## SnCuSc (space group P6_3mc, hexagonal), temperature: 300
self-consistent phonons (a learned potential corrected by r2SCAN, on DFT's structure as the potential relaxed it when warm) results
vibrational entropy at 300 K from SCPH with an r2SCAN-corrected machine-learning potential: 101.4 J/(mol K)
SCPH stabilisation temperature with a machine-learned force field corrected to the r2SCAN level: 0.0 K
lattice anharmonicity σ at 300 K (SCPH with an r²SCAN-corrected force field, zero-point effects omitted): 0.19

## InAlSb2 (space group P-4m2)
DFT-PBEsol results
lowest ω_opt(Γ) (< 0 if imaginary): 48.01 cm⁻¹
linear CTE α_avg (300 K): 4.214 ppm/K
Gruneisen gamma at 300 K: 0.495
heat capacity Cp at 300 K: 94.28 J/(mol K)
S(298.15 K): 155.84 J/(mol K)

## GaAlN2 (space group R-3m, rhombohedral)
DFT-PBEsol results
S(298.15 K): 58.84 J/(mol K)

## Sr2NH (space group R-3m, rhombohedral)
PET-OMAD-S (machine-learned potential) results
lowest ω_opt(Γ) (< 0 if imaginary): 120.6 cm⁻¹
linear CTE α_avg (300 K): 18.26 ppm/K
Gruneisen gamma at 300 K: 1.423
heat capacity Cp at 300 K: 82.76 J/(mol K)
S(298.15 K): 98.00 J/(mol K)

## PbFCl-type SrFBr
DFT-PBEsol results
lowest ω_opt(Γ) (< 0 if imaginary): 90.94 cm⁻¹
linear CTE α_avg (300 K): 23.12 ppm/K
Gruneisen gamma at 300 K: 1.688
heat capacity Cp at 300 K: 73.23 J/(mol K)
S(298.15 K): 107.85 J/(mol K)

## Nb3Sb (space group Pm-3n)
DFT-PBEsol results
linear CTE α_avg (300 K): 6.889 ppm/K
Gruneisen gamma at 300 K: 1.763
heat capacity Cp at 300 K: 96.52 J/(mol K)
S(298.15 K): 126.36 J/(mol K)
experiment: Nb0.75Sb0.25 (alloy, Pm-3n): heat capacity = 24.45 J/(mol K) (300 K, heat-pulse calorimetry)

## Al2CuRh (space group P4/mmm, tetragonal)
PET-OMAD-S (machine-learned potential) results
lowest ω_opt(Γ) (< 0 if imaginary): 133.3 cm⁻¹
linear CTE α_avg (300 K): 14.53 ppm/K
Gruneisen gamma at 300 K: 2.306
heat capacity Cp at 300 K: 93.32 J/(mol K)
S(298.15 K): 114.16 J/(mol K)

## Zn2GeSiN4 (space group Pc), element: Ge
a learned potential, harmonic, on a structure that the potential relaxed and DFT didn't results
first phononic band gap edge ratio from a machine-learned interatomic potential (upper/lower, 1 when there is no gap): 1.04
vibrational zero-point energy calculated with a machine learning force field: 87.1 meV per atom
harmonic lattice entropy at 298 K from ML force field phonons: 118.4 J/(mol K)
Ge phonon band center (MLIP): 293 cm⁻¹
rms displacement of Ge along one axis at 298 K from a machine-learned potential: 0.052 Å

## Be2AuHf2 (space group P4/mbm, tetragonal), element: Au
PBEsol, harmonic results
ratio of upper to lower edge frequency of the lowest phonon band gap (PBEsol, 1 if no gap): 2.94
zero-point vibrational energy calculated with PBEsol: 49.0 meV per atom
S_vib (298 K, PBEsol): 143.0 J/(mol K)
normalized first moment of the Au partial phonon DOS (PBEsol): 101 cm⁻¹
PBEsol average force constant of gold: 131 N/m
one-dimensional root mean square displacement of gold atoms at 0 K (PBEsol): 0.0304 Å

## AlCuTi (space group I4mm, tetragonal)
DFT-PBEsol results
S(298.15 K): 83.76 J/(mol K)

## Co2UPa (space group P222_1, orthorhombic)
PBEsol, harmonic results
ratio of upper to lower edge frequency of the lowest phonon band gap (PBEsol, 1 if no gap): 1.1
zero-point vibrational energy calculated with PBEsol: 25.4 meV per atom
S_vib (298 K, PBEsol): 152.8 J/(mol K)

## PbIn3Cu2 (space group Pmma, orthorhombic)
a learned potential, quasi-harmonic to first order, at constant pressure, on a structure that the potential relaxed and DFT didn't results
heat capacity at constant pressure at 300 K by a learned potential: 151.2 J/(mol K)